DFT results

Crystal; Space group; Case; Method; Cell volume per atom [Å³/atom]; measured
Tl5Se4; P-3m1; -; r²SCAN; 29.1; -
barium iron niobate; P4/mmm; -; r²SCAN; 13.4; -
FeB-type YCu; -; -; r²SCAN; 21.5; -
ReB2-type RuB2; P63/mmc; -; r²SCAN; 8.9; RuB2 (Pmmn): volume = 8.97 Å³/atom (diffraction)
stishovite (silica); P42/mnm; -; non-SCC DFTB (tight binding); 7.5; volume = 7.77 Å³/atom (diffraction)
Ca3Mg3Pd2Pt; P-62m; -; r²SCAN; 22.1; -
HfZr2CN2; P-3m1; -; r²SCAN; 12.3; -
Fe3CoSi4; R3; spin-restricted; r²SCAN; 10.7; -
Y3Cu3Sb4; I-43d; -; r²SCAN; 21.9; -
RbLiO; Pnma; -; r²SCAN; 16.9; volume = 17.11 Å³/atom (diffraction)
NaTl2RhF6; Fm-3m; -; GGA-PBE; 16.3; volume = 15.49 Å³/atom (diffraction)
Rb3BS3; P21/c; -; r2SCAN+rVV10; 29.0; volume = 29.69 Å³/atom (diffraction)
CeFe2Si2; I4/mmm; spin-restricted; r²SCAN; 15.1; -
GeClF3; Cmc21; -; r2SCAN+D4; 19.1; -
YBi3O2S4; P4mm; -; r2SCAN+rVV10; 21.4; -
In3O4F; C2/m; -; r2SCAN+rVV10; 12.1; -
Zn2NCl; Pna21; -; r²SCAN; 16.9; -
SrPbO2; Cc; -; r2SCAN+rVV10; 17.5; -
indium(III) bromide; P21/c; -; r2SCAN+rVV10; 33.5; InBr3 (C2/m): volume = 30.33 Å³/atom (diffraction)
DyPt2Ga; P63/mmc; -; GGA-PBE; 19.0; -
molybdenum phosphide; P-6m2; biaxial ε∥ = +3%, (10-10) plane; r²SCAN; 15.0; unstrained MoP (P-6m2): volume = 14.35 Å³/atom (diffraction)
Mn3CuAu; P4/nmm; -; r²SCAN; 14.6; -
PbHgInF7; Cm; -; HSE; 16.0; -
fcc La; Fm-3m; -2% biaxial strain in the (001) plane; GGA-PBEsol; 32.4; unstrained La (Fm-3m): volume = 37.13 Å³/atom (diffraction)
GaAlP2; P-4m2; biaxial ε∥ = +3.6%, (110) plane; r²SCAN; 21.1; -
Zn3CdS2Se2; Fmm2; -; GGA-PBE; 23.2; -
potassium lanthanum sulfide; R-3m; -; DFT-LDA; 27.1; volume = 28.79 Å³/atom (300 K, diffraction)
Th2Ru3Os2B4; Fmmm; -; r²SCAN; 14.2; -
FrSb3F10; C2/m; -; r2SCAN+rVV10; 19.2; -
NiCoF6; P2/c; -; r2SCAN+U; 11.2; -
SrAlSn; P-6m2; -; r²SCAN; 29.3; -
iron oxyhydroxide; Cc; -; r2SCAN+U; 13.1; FeO(OH) (Cmc21): volume = 9.31 Å³/atom (diffraction)